{"compound": "rock-salt SrTe", "space_group": "Fm-3m", "system": "+2.4% biaxial strain in the (111) plane", "lab value": "unstrained SrTe (Fm-3m): smallest direct gap 3.6 eV (optical spectroscopy)", "method": "GW (G0W0@PBE)", "calculated band gap [eV]": 2.75}
{"compound": "rhodium vanadate", "space_group": "P-421m, no. 113", "method": "HSE06", "calculated band gap [eV]": 1.35}
{"compound": "In3AlF6", "space_group": "Pnnm, no. 58", "method": "HSE06", "calculated band gap [eV]": 1.87}
{"compound": "Na3BN2", "space_group": "I4/mmm", "method": "r2SCAN", "calculated band gap [eV]": 1.61}
{"compound": "C40 CrSi2", "space_group": "P6222", "system": "+1% uniaxial strain along [0001]", "lab value": "unstrained CrSi2 (C40, P6222): band gap 0.35 eV (thermal gap, resistivity and Hall effect)", "method": "HSE06", "calculated band gap [eV]": 1.41}
{"compound": "NaErTe2", "space_group": "R-3m, no. 166", "method": "HSE06", "remark": "4f levels left out", "calculated band gap [eV]": 1.80}
{"compound": "ScZrBeAl3", "space_group": "R-3m, no. 166", "method": "PBEsol", "calculated band gap [eV]": 0.00}
{"compound": "NaAgPdF6", "space_group": "P312, no. 149", "method": "HSE06", "calculated band gap [eV]": 2.27}
{"compound": "Ca5Sb2O2", "space_group": "Pbam, no. 55", "method": "r2SCAN", "calculated band gap [eV]": 1.33}
{"compound": "Ge7Si3", "space_group": "R3m, no. 160", "system": "-0.5% (11-20) biaxial strain", "method": "PBE", "calculated band gap [eV]": 0.36}
{"compound": "trifluoramine oxide", "space_group": "P-3m1, no. 164", "method": "HSE06", "calculated band gap [eV]": 7.40}
{"compound": "K3HTe", "space_group": "Pm-3m, no. 221", "method": "HSE06", "calculated band gap [eV]": 3.91}
{"compound": "CsK3F4", "space_group": "Pm-3m", "method": "PBE0@PBE", "calculated band gap [eV]": 7.86}
{"compound": "Y4Hf3O12", "space_group": "P-1", "method": "DD-r2SCANH with spin-orbit coupling", "calculated band gap [eV]": 7.28}
{"compound": "LiLuTe2", "space_group": "P-421m, no. 113", "method": "HSE06", "calculated band gap [eV]": 1.61}
{"compound": "cubic lithium antimonide", "lab value": "band gap 1.25 eV (β)", "method": "mBJ", "calculated band gap [eV]": 1.22}